Calculated properties

When p-type carriers in Tl3ScF6 (thallium scandium fluoride) (space group Fm-3m, cubic) is calculated with r²SCAN + SOC, the thermopower S with 1e+18 carriers/cm³ at 900 K is 774 μV/K, the thermopower S with 1e+19 carriers/cm³ at 900 K is 576 μV/K, the thermopower S with 1e+20 carriers/cm³ at 900 K is 378 μV/K and the thermopower S with 1e+21 carriers/cm³ at 900 K is 180 μV/K.
When BaV2O4(SeO3)2·H2O (space group P21/c, monoclinic) is calculated with r²SCAN shifted to the HSE06 gap, the RI (long-wavelength limit) is 2.02, the optical dielectric constant is 4.07, the refractive index n (λ = 589 nm) is 2.13, the long-wavelength birefringence is 0.178, the birefringence at 589 nm is 0.275 and the direct optical absorption onset E_onset at 1 μm⁻¹ is 2.75 eV.
We ran r²SCAN+rVV10 with HSE06 band edges on C2/c BeP2(11-1) on R-3m AgScO2(11-20) and found that its valence band offset (BeP2 relative to AgScO2) is 1.88 eV and its conduction band offset (BeP2 relative to AgScO2) is -0.10 eV.
We ran r²SCAN+rVV10 on K2Ti2Se5 (potassium titanium selenide) (space group C2/c, monoclinic) and found that its conduction-band density-of-states effective mass is 1.9 m0, its effective density of states for electrons at room temperature is 6.3e+19 cm^-3, its energy separation to the next conduction band is 0.03 eV, its hole effective mass is 2.0 m0, its valence-band density-of-states effective mass is 3.1 m0 and its effective DOS Nv (T = 300 K) is 1.4e+20 cm^-3.
We ran PET-OMAD-S+D3(BJ) (machine-learned potential) on Mg2SnGeN4 (space group Pc, monoclinic) and found that its G_Hill is 70.03 GPa, its VRH Young's modulus is 180.9 GPa, its highest Γ-point phonon frequency of the simulation cell is 723.6 cm^-1, its ΔE_mix vs. Pna21 MgGeN2 and Pna21 MgSnN2 is 3.581 meV per atom, its Poisson's ratio νH in the Hill approximation is 0.292 and its longitudinal sound speed in the polycrystalline material is 6.981 km/s.
When AlAsS4 (space group I-4, tetragonal) is calculated with DFT-r2SCAN, the cell volume per atom is 24.2 A^3/atom.
We ran r²SCAN+rVV10 on RbAgBeBr4 (rubidium silver beryllium bromide) (space group P21/m, monoclinic) and found that its hole mass along the b-axis is 0.80 m0 and its hole mass 2° off [10−1] is 29 m0.
When intermetallic LaAuIn5 (space group P4/mmm, tetragonal) is calculated with DFT-r2SCAN, the mean net atomic charge of La from Bader analysis is 1.27 e, the mean net atomic charge of Au from Bader analysis is -1.12 e and the mean net atomic charge of In from Bader analysis is -0.03 e.
When electrons in GeSbS (space group Pnna) is calculated with r²SCAN + SOC, the thermopower S with 1e+18 carriers/cm³ at 900 K is -693 μV/K, the thermopower S with 1e+19 carriers/cm³ at 900 K is -495 μV/K, the thermopower S with 1e+20 carriers/cm³ at 900 K is -299 μV/K and the thermopower S with 1e+21 carriers/cm³ at 900 K is -115 μV/K.
We ran r²SCAN+rVV10 on C9H16Cl2NO8Pr (space group P-1) and found that its elastic tensor component C45 is -1.5 GPa, its elastic tensor component C46 is -0.6 GPa and its elastic tensor component C56 is 1.2 GPa.
When intermetallic Zr6MnIn2 (space group P-62m, hexagonal) is calculated with DFT (LDA) (remark: doubtful: it includes the strain energy of another functional's geometry), the formation energy per atom is -0.26 eV/atom.
When Hf4ON (space group P21/c, monoclinic) is calculated with DFT-r2SCAN, the cell volume per atom is 15.3 A^3/atom.
When intermetallic RhPdZnAl (space group P4mm, tetragonal) is calculated with DFT-PBEsol, the incompressibility is 187 GPa.
We ran DFT-r2SCAN on intermetallic FeNiPt3 (space group C2/c, monoclinic) and found that its principal EFG component Vzz at the Fe site is -2.68 ×10²¹ V/m², its ηQ(Fe) is 0.17, its principal EFG component Vzz at the Ni site is 2.15 ×10²¹ V/m², its ηQ(Ni) is 0.23, its unsigned quadrupole coupling constant (QCC) of Ni is 8.43 MHz and its frequency of the uppermost Ni NQR line is 4.25 MHz.
We ran r²SCAN+rVV10 on RbNaSn2As2 (rubidium sodium tin arsenide) (space group P3m1, trigonal) and found that its distance to the convex hull is 3 meV per atom, its crystal binding energy relative to isolated atoms is 2.95 eV/atom, its crystallographic density Dx is 4.60 g/cm3 and its formation energy per atom including spin-orbit coupling is -0.447 eV/atom.
We ran DFT-r2SCAN on intermetallic LaNb2Os2 (space group I4/mmm, tetragonal) and found that its PDOS(EF) of lanthanum 5d orbitals per eV per atom of La is 0.58, its PDOS(EF) of lanthanum 4f orbitals per eV per atom of La is 0.057, its PDOS(EF) of niobium 4d orbitals per eV per atom of Nb is 0.69 and its PDOS(EF) of osmium 5d orbitals per eV per atom of Os is 0.34.
We ran DFT-HSE06 on the (001) facet of Ag2In2Te3S (space group C2, monoclinic) (terminated by Te over In, from the bulk band edges) and found that its surface ionization potential (IP) is 5.66 eV.
We ran r²SCAN+U shifted to the HSE06 gap on CsTiP2O7 (space group P21/c, monoclinic) and found that its n (λ = 589 nm, E at 13° to a) is 1.66, its nb(589 nm) is 1.67 and its 589 nm refractive index for polarization 28° off the c-axis is 1.71.
We ran strained cells' stresses (r²SCAN) on B1 InN and found that its longitudinal elastic constant supplied to AMSET is 332 GPa.
We ran r²SCAN+rVV10 and r²SCAN on CaGa2Te4 (space group Cccm) and found that its Frohlich constant for electrons is 0.521, its polaronic binding energy of a conduction electron is 12 meV, its effective mass of the electron polaron is 0.25 m0, its Fröhlich coupling constant α for holes is 0.756, its hole polaron stabilization energy is 17 meV and its hole effective mass including the polaron correction is 0.55 m0.
As measured, Y2O3 (cubic bixbyite, Ia-3) has an optical gap of 5.71 eV (powder, diffuse reflectance). When B-type Y2O3 is calculated with GW (G0W0 from HSE06), the theoretical Eg (direct) is 6.414 eV.
When intermetallic HfPdGa2 (space group P4/mmm, tetragonal) is calculated with rev-vdW-DF2, the lowest optical-branch frequency at the BZ center (negative for an imaginary mode) is 96.07 cm^-1.
We ran r²SCAN-L on D022 VAl3 (space group I4/mmm, tetragonal) ((110) biaxial strain, ε = +0.5%) and found that its cell volume per atom is 14.4 A^3/atom.
We ran DFT-r2SCAN on intermetallic LaY2In (space group Imm2, orthorhombic) and found that its bulk resistivity times mean free path along the axis where the product is largest is 33.6 ×10⁻¹⁶ Ω m².
We ran DFT-r2SCAN on P2TeO7 (space group P-1, triclinic) and found that its P 3p electron count per atom (filled states) is 1.1, its occupied P 3p band center relative to the valence band maximum is -5.73 eV, its Te 5s electron count per atom (filled states) is 1.6, its occupied Te 5s band center relative to the valence band maximum is -8.39 eV, its Te 5p electron count per atom (filled states) is 1.7 and its occupied Te 5p band center relative to the valence band maximum is -5.88 eV.
When ZrTiRu2N4 (space group Pmmm) is calculated with SevenNet-l3i5 (machine-learned potential), the lowest optical-branch frequency at the BZ center (negative for an imaginary mode) is -266.7 cm^-1.
We ran DFT-r2SCAN on the (011) facet of SrAl2S4 (strontium aluminum sulfide) (space group Cccm, orthorhombic) (terminated by 2 S over Al) and found that its position of filled surface states above the valence band edge is 0.18 eV and its directionally averaged tensile surface stress is 0.9 N/m.
We ran r²SCAN shifted to the HSE06 gap + SOC on CsBiMgI6 (cesium bismuth magnesium iodide) (space group P312, trigonal) and found that its theoretical absorption threshold measured from the band-gap energy is 0.01 eV, its direct optical absorption onset E_onset at 10 μm⁻¹ is 2.61 eV, its linear absorption coefficient (direct transitions, 589 nm) is 0.00 per μm and its limiting efficiency of a 0.5-micrometre-thick solar cell based on the direct absorption spectrum is 12.2 %.
Measurements on Cu3(AsO4)2 (P21/c) find a volume of 11.85 Å³/atom (diffraction). When lammerite (Cu3(AsO4)2) (space group P21/c, monoclinic) is calculated with PBE0, the cell volume per atom is 11.5 A^3/atom.
We ran PET-OMat-S (machine-learned potential) on GdYRu2Pd2 (space group Imm2) (1 + 1 superlattice) and found that its incompressibility is 137 GPa.
We ran r²SCAN+rVV10 with HSE06 band edges on Im-3m Li(110) on Cm ScAl3N4(010) [wurtzite (11-20)] (remark: this method failed a lab check: a barrier's change between two metals on one substrate) and found that its electron Schottky barrier is 2.00 eV and its hole Schottky barrier is 3.04 eV.
We ran DFT-HSE06 on Ir_Hf in HfO2 (hafnium oxide) (space group Pca21, orthorhombic) and found that its full width at half maximum of the emission band at room temperature for electron capture at charge 0 is 0.67 eV.